DFT results

| compound | symmetry | case | theory | remark | volume [Å³ per atom] | measured |
|---|---|---|---|---|---|---|
| NiAuIn | Imma | - | PET-OMat-S (machine-learned potential) | - | 19 | - |
| BaAuZn2Ga | Imm2 | - | r2SCAN meta-GGA | - | 22 | - |
| Na3PaNp2Se6 | C2/m | - | r2SCAN+rVV10 | - | 26 | - |
| Tl2NbSCl5 | I4mm, no. 107 | - | r2SCAN+rVV10 | - | 26 | - |
| NiAsSe | P21/c, no. 14 | - | r2SCAN meta-GGA | - | 17 | NiAsSe (P213): volume = 16.66 Å³/atom (diffraction) |
| TaRu2Zn | P4/mmm, no. 123 | - | r2SCAN meta-GGA | - | 15 | - |
| K4TlInCl6 | C2/m, no. 12 | +0.5% equibiaxial strain in (010) | r2SCAN meta-GGA | - | 32 | - |
| L10 MnGa | - | - | DFT (PBEsol) | not the ground state | 13 | - |
| ordered MoTe0.5Se1.5 | P3m1, no. 156 | - | HSE06+D3 | - | 20 | - |
| KNO3 phase IV | Pnma | - | r2SCAN meta-GGA | - | 14 | volume = 15.96 Å³/atom (298 K, diffraction) |
| ZrTi4Co | C2/m, no. 12 | - | r2SCAN meta-GGA | - | 17 | - |
| CaFeB | P4/nmm, no. 129 | - | r2SCAN+rVV10 | - | 18 | - |
| Y5ScAs6 | C2/m | - | r2SCAN meta-GGA | - | 24 | - |
| MnNi5Ga4 | P4/mmm | - | SevenNet-0 (machine-learned potential) | doubtful: it relaxed to a cell whose proportions differ from the given one's by over 8% | 12 | - |
| C13H19N5O3 | P-1, no. 2 | - | r2SCAN+rVV10 | - | 9 | - |
| Zn3SiAs2Se2 | P-4m2, no. 115 | - | r2SCAN meta-GGA | - | 22 | - |